Simulation summary

Compound	Space group	System	Method	Remark	Enthalpy of formation [eV per atom]	measured
ZrNi4In	F-43m, No. 216	-	LDA	-	-0.5	-
Ca9In10Si12O48	F222	-	r2SCAN	-	-2.8	-
AlB3N3P	Amm2, No. 38	-	PBEsol	-	-0.5	-
Co2BiSbO8	Immm	-	PBEsol	-	-1.0	-
RuNi3Ge2	P4mm, No. 99	-	mBEEF	doubtful: it includes the strain energy of another functional's geometry	-0.3	-
C10H8BrSb3O2	P21/m, No. 11	-	r2SCAN+rVV10	doubtful: it includes the strain energy of another functional's geometry	0.2	-
Np(PO4)F	P21/c, No. 14	-	r2SCAN	-	-3.2	-
Y2Si	I4/mcm, No. 140	-	HSE06	doubtful: it includes the strain energy of another functional's geometry	-0.6	-
NaGaCl2F2	Cmcm	-	r2SCAN	-	-2.3	-
Cs2Sc2Bi2S	I4/mmm	-	PET-MAD-S 1.6 (machine-learned potential)	-	-1.2	-
SmRh2	Fd-3m, No. 227	-	HSE06+D3	-	-0.9	formation enthalpy = -197 kJ/mol (by direct synthesis calorimetry)
CaY2SnN	P4/mmm, No. 123	-	r2SCAN	-	-1.2	-
AgPdNbO4	Ama2, No. 40	no spin	r2SCAN	-	-1.6	-
ordered WS1.5Se0.5	P3m1, No. 156	-	LDA	doubtful: it includes the strain energy of another functional's geometry	-0.9	-
CuPtAl3	P2/m, No. 10	1 + 1 superlattice	r2SCAN	-	-0.7	-
Tc2Os2C	P63/mmc, No. 194	-	r2SCAN	-	0.0	-